Computed values

We ran HSE on NaAg2HfF8 in P2/m and found that its theoretical lowest direct bandgap is 1.17 eV and its theoretical Eg (with SOC) is 1.16 eV.

We ran r2SCAN+rVV10 on Mg5CBi2 in C2/m, #12 and found that its theoretical lowest direct bandgap is 0.16 eV.

When C6O3N6 in P212121 is calculated with HSE, the theoretical lowest direct bandgap is 5.23 eV.

We ran HSE on Rb2YF5 in Pnma, #62 and found that its theoretical lowest direct bandgap is 8.96 eV and its theoretical Eg (with SOC) is 8.90 eV.

When Zn2GeS4 in I-4 is calculated with HSE, the theoretical lowest direct bandgap is 3.11 eV.

When Na2USe4 in Cmmm, #65 is calculated with r2SCAN+rVV10, the theoretical lowest direct bandgap is 0.65 eV and the theoretical Eg (with SOC) is 0.30 eV.

We ran HSE on Rb2Ag(BF4)F2 in P1, #1 and found that its theoretical lowest direct bandgap is 5.21 eV and its theoretical Eg (with SOC) is 4.98 eV.

We ran HSE on ordered Ba0.5Sr0.5CuAs in P-3m1, #164 and found that its theoretical lowest direct bandgap is 0.75 eV, its theoretical Eg (with SOC) is 0.17 eV and its theoretical minimum direct band gap with spin-orbit coupling is 0.69 eV.

When Bi2MoO6 in Cmce, #64 is calculated with HSE, the theoretical lowest direct bandgap is 1.07 eV and the theoretical Eg (with SOC) is 0.95 eV. When Bi2MoO6 (γ, Pca21) is measured, the optical gap is 2.84 eV (powder, direct-gap Kubelka-Munk plot, 16 nm crystallites, diffuse reflectance).

We ran HSE on Na5PaS5 in C2/m, #12 and found that its theoretical lowest direct bandgap is 3.16 eV, its theoretical Eg (with SOC) is 2.91 eV and its theoretical minimum direct band gap with spin-orbit coupling is 2.94 eV.

When Ag4TiTe4 in I-42m, #121 is calculated with HSE, the theoretical lowest direct bandgap is 1.84 eV, the theoretical Eg (with SOC) is 1.42 eV and the theoretical minimum direct band gap with spin-orbit coupling is 1.72 eV.

We ran r²SCAN on TiSn2O6 in P42/mnm, #136 and found that its theoretical lowest direct bandgap is 2.23 eV.

We ran HSE on zinc metastannate in R-3c, #167 and found that its theoretical lowest direct bandgap is 3.15 eV, its theoretical Eg (with SOC) is 3.15 eV and its theoretical minimum direct band gap with spin-orbit coupling is 3.15 eV. Measurements on ZnSnO3 (R-3) find a band gap of 3.7 eV (powder, optical absorption).

We ran r2SCAN0 on Zn2GeO4 in R-3 and found that its theoretical lowest direct bandgap is 5.25 eV. Experimentally, Zn2GeO4 (R-3) has a band gap of 4.68 eV.

We ran HSE on ramsdellite titania in Pnma, #62 and found that its theoretical lowest direct bandgap is 4.32 eV. Experiment gives TiO2 (anatase, I41/amd) a smallest direct gap of 3.5 eV.

When ordered Mg0.4Cd0.2Zn0.4Se in Imm2, #44 is calculated with HSE, the theoretical lowest direct bandgap is 2.63 eV.